Computed values

open-framework Si (Si24), +0.8% [010] uniaxial strain by BEEF-vdW → lowest ω_opt(Γ) (< 0 if imaginary) 55.10 cm⁻¹
BrF₂Rb (P6₃/mmc), +1% biaxial strain parallel to (0001) by SevenNet-0 (machine-learned potential) → lowest ω_opt(Γ) (< 0 if imaginary) 15.23 cm⁻¹
HgMg₄Te₆Zn (P3m1), lattice parameters set to Cd₄HgZnTe₆ values by PBEsol → lowest ω_opt(Γ) (< 0 if imaginary) 17.47 cm⁻¹
In4BNP4 (R3m), on the lattice of Ga4BNP4 by PET-OMAD-S (machine-learned potential) → lowest ω_opt(Γ) (< 0 if imaginary) -55.40 cm⁻¹
BiCoZr (F4̄3m), +1% [110] uniaxial strain by PBEsol → lowest ω_opt(Γ) (< 0 if imaginary) 176.0 cm⁻¹, directionally averaged lattice thermal conductivity κL at 300 K 16.99 W/m·K, directionally averaged lattice thermal conductivity at 300 K without isotope scattering 17.31 W/m·K; vs experiment: unstrained BiCoZr (F-43m): thermal conductivity = 9 W/(m K) (polycrystal, 295 K, less the electrons' part)
4H-SiC (P63mc), at 15 GPa by PBEsol → lowest ω_opt(Γ) (< 0 if imaginary) 187.3 cm⁻¹, directionally averaged lattice thermal conductivity κL at 300 K 614.9 W/m·K, κph(300 K) perpendicular to the c axis 653.7 W/m·K, c-axis κ_lat at 300 K 537.4 W/m·K, directionally averaged lattice thermal conductivity at 300 K without isotope scattering 715.1 W/m·K; vs experiment: SiC (4H, P63mc): thermal conductivity = 4.9 W/(cm K) (very high purity, lightly n-type), thermal conductivity = 4.8 W/(cm K) (single crystal, 5e+15 carriers per cm³, in the basal plane, 298 K, n-type, steady-state temperature difference); SiC (4H, P63mc) at ambient pressure: thermal conductivity = 324 W/(m K) (single crystal, along c, 300 K, semi-insulating)
PbPd₅ (R32) by PBEsol → lowest ω_opt(Γ) (< 0 if imaginary) 68.22 cm⁻¹
Cd2B (P-3m1) by HSE06 → lowest ω_opt(Γ) (< 0 if imaginary) 34.82 cm⁻¹